{"compound": "Cu2BiInSe4", "space_group": "I-42m, tetragonal", "system": "neutral Cu antisite on the In site (Cu_{In}), 32-atom cell", "method": "DFT (r2SCAN)", "theoretical widest gap near the Fermi level [eV]": 0.816, "theoretical gap between filled and empty levels [eV]": 0.000}
{"compound": "Zr2MnIr", "space_group": "P4/mmm, tetragonal", "method": "DFT (r2SCAN)", "interband ε2 (3 eV)": 14, "interband ε2 (5 eV)": 13}
{"compound": "Pd4Ge", "space_group": "Cmmm, orthorhombic", "method": "DFT (r2SCAN)", "elastic constant (C11) [GPa]": 219, "elastic constant (C12) [GPa]": 127, "elastic constant (C13) [GPa]": 148, "elastic constant (C22) [GPa]": 228, "elastic constant (C23) [GPa]": 131, "elastic constant (C33) [GPa]": 214}
{"compound": "HgCr2O4(100) surface", "space_group": "Fd-3m, cubic", "method": "DFT (r2SCAN)", "remark": "may be polar", "surface energy [J/m2]": 1.2}
{"compound": "Sc4AgAl3", "space_group": "I4/mmm, tetragonal", "method": "DFT-PBEsol", "density of states within about 0.2 eV of the Fermi level [states/eV per atom]": 0.679, "shear modulus (Hill average) [GPa]": 36.92, "Young's modulus (Hill average) [GPa]": 96.60, "elastic constant C11 [GPa]": 160.6, "elastic constant C12 [GPa]": 11.95, "elastic constant C13 [GPa]": 78.60}
{"compound": "21H-SiC", "space_group": "P3m1", "method": "DFT (r2SCAN)", "powder d [pm/V]": 6.13, "largest d with pump and harmonic polarised alike [pm/V]": 10.8, "Miller ratio [pm/V]": 0.035}
{"compound": "ZrOTe", "space_group": "P4/nmm", "system": "temperature: 300", "method": "Boltzmann equation in the hybrid HSE06+D3", "remark": "relaxed again to a c axis 8% shorter than its try's", "mean lattice thermal conductivity at 300 K by the Boltzmann equation in HSE06 [W/(m K)]": 11.32, "lattice thermal conductivity in its worst direction at 300 K by the Boltzmann equation in HSE06 [W/(m K)]": 2.81, "ratio of the best direction's lattice thermal conductivity to the worst's at 300 K by the Boltzmann equation in HSE06": 5.55, "mean width of the phonons, as a share of their frequency, at 300 K by the Boltzmann equation in HSE06 [%]": 1.26, "share of the lattice thermal conductivity that is tunnelling between modes at 300 K by the Boltzmann equation in HSE06 [%]": 0.93}
{"compound": "Ga5P3Se3", "space_group": "Pmm2, orthorhombic", "system": "P-site O (O_{P}), site 1c at 0.5 0 0.75", "method": "r2SCAN with HSE06 band edges", "unpaired electrons (charge 0)": 1, "unpaired electrons (charge -1)": 0.00}
{"compound": "AgAlCr4S8", "space_group": "F-43m, cubic", "method": "DFT (r2SCAN)", "largest spin moment within a sphere [μB]": 2.75, "best other order less best altermagnet [meV per magnetic atom]": -48}
{"compound": "Sr4RhTaO8", "space_group": "Cmmm", "system": "La on Sr's site, site 4i at 0 0.35 0", "method": "r2SCAN with HSE06 band edges", "transition level above valence band (+1/0) [eV]": 2.97, "transition level below conduction band (+1/0) [eV]": 0.53, "transition level above valence band (0/-1) [eV]": 3.02, "transition level below conduction band (0/-1) [eV]": 0.48}
{"compound": "BaFeGe2", "space_group": "C2/m, monoclinic", "method": "DFT (r2SCAN)", "bulk modulus [GPa]": 58}
{"compound": "MgMnO2", "space_group": "C2/m", "method": "r2SCAN+rVV10", "largest spin moment on one atom [μB]": 4.363}
{"compound": "LaS(100) on a SrN6(011) substrate", "method": "r2SCAN+rVV10", "remark": "this method failed a lab check: work of separation", "work of separation [J/m²]": 0.44}
{"compound": "ZnSnF6", "space_group": "R-3, rhombohedral", "system": "Zn-site In (In_{Zn})", "method": "the study of a defect in DD-RSH-CAM (with r2SCAN+rVV10's lattice and size correction)", "defect's donor level by DD-RSH-CAM, below the conduction-band bottom [eV]": 1.54, "defect's acceptor level by DD-RSH-CAM, above the valence-band top [eV]": 9.91, "defect's deepest level by DD-RSH-CAM, from the nearer band edge [eV]": 1.54}
{"compound": "Ta4NbMo", "space_group": "Amm2, orthorhombic", "method": "DFT (r2SCAN)", "volume [Å³/atom]": 18}
{"compound": "PdSb2(110) on a NiF2(110) substrate", "method": "r2SCAN+rVV10", "remark": "this method failed a lab check: work of separation", "work of separation [J/m²]": 0.75}
{"compound": "cubic BAs", "system": "gap: HSE06, wavelength: 589, thickness: 500", "method": "r2SCAN with independent particles and HSE06's gap, at long wavelengths", "long-wave refractive index by independent particles": 2.91, "long-wave birefringence by independent particles": 0.000, "observed": "refractive index 3.04 (zincblende, at 908 nm)"}
{"compound": "SrMnF6", "space_group": "R-3, rhombohedral", "method": "r2SCAN + SOC", "orbital moments (spins along c, Mn) [μB]": -0.018, "orbital moments (spins along a, Mn) [μB]": -0.018}
{"compound": "TaNO", "space_group": "I41md, tetragonal", "system": "-4.5% biaxial strain in the (001) plane, other dimensions held", "method": "DFT (r2SCAN)", "remark": "without LO-TO splitting", "top optical phonon [cm-1]": 880, "observed": "unstrained TaNO (P21/c): highest zone-centre phonon 835 cm⁻¹ (powder, Raman at ambient conditions)"}
{"compound": "SrMgAu", "space_group": "P4/nmm, tetragonal", "method": "DFT (r2SCAN)", "mean Bader basin volume (Sr) [Å³]": 22.4, "mean Bader basin volume (Mg) [Å³]": 8.4, "mean Bader basin volume (Au) [Å³]": 49.6}
{"compound": "InAl2P2As", "space_group": "I-4m2, tetragonal", "system": "-1.5% biaxial strain in the (110) plane", "method": "GFN1-xTB (tight binding)", "volume [Å³/atom]": 23}
{"compound": "CaSiTeO6", "space_group": "P312, trigonal", "method": "DFT (r2SCAN)", "bulk modulus [GPa]": 130}
{"compound": "Hf3Nb2Ge3", "space_group": "P63/mcm, hexagonal", "method": "DFT (r2SCAN)", "states at Fermi level with spin-orbit coupling [per eV per atom]": 0.55}
{"compound": "RbAgThTe3", "space_group": "Cmcm", "method": "r2SCAN+rVV10 shifted to the HSE06 gap", "theoretical onset above band gap [eV]": 0.33, "onset of direct absorption at 10 per μm [eV]": 2.86, "direct absorption at 589 nm [per μm]": 0.89, "efficiency of an ideal solar cell 0.5 μm thick by direct absorption [%]": 17.9}
{"compound": "Li(110)/VC(001) interface", "method": "r2SCAN+rVV10", "work of separation [J/m²]": 2.16, "work of adhesion (at most twice the metal's surface energy) [J/m²]": 1.10, "contact angle [degrees]": 0, "spacing [Å]": 2.06}
{"compound": "NbMnGa", "space_group": "I4mm, tetragonal", "method": "DFT-PBEsol", "density [g/cm³]": 8.572, "mean distance to the nearest neighbour [Å]": 2.566, "lattice constant a [Å]": 3.065, "lattice constant c [Å]": 8.972, "mean distance from the Nb site to its 14 nearest neighbours [Å]": 2.821}
{"compound": "PuI2Br6", "space_group": "C2/c, monoclinic", "method": "r2SCAN+rVV10", "magnetisation [T]": 0.14}
{"compound": "GdY2PtAu2In3", "space_group": "Amm2, orthorhombic", "method": "DFT (r2SCAN)", "sizes of spin moments (with spin-orbit coupling, Gd) [μB]": 7.08}
{"compound": "Zn2PbTe4", "space_group": "I-42m, tetragonal", "method": "DFT (r2SCAN)", "energy of formation [eV/atom]": -0.3}
{"compound": "GdTl9Te6", "space_group": "I4/m, tetragonal", "system": "Tl-site Cd (Cd_{Tl}) (9-fold site), 1 in 18", "method": "DFT (r2SCAN)", "substitution energy [eV]": 0.7}
{"compound": "Li2GaH5", "space_group": "I41/amd, tetragonal", "method": "DFT (r2SCAN)", "mean Bader charge (Li) [e]": 0.89, "mean Bader charge (Ga) [e]": 1.15, "mean Bader charge (H) [e]": -0.59}
{"compound": "rock-salt YbS", "space_group": "Fm-3m", "system": "(100) surface, ending in YbS over YbS", "method": "DFT (r2SCAN)", "outer atoms move out from slab middle (S) [Å]": 0.06, "outer atoms move out from slab middle (Yb) [Å]": -0.09}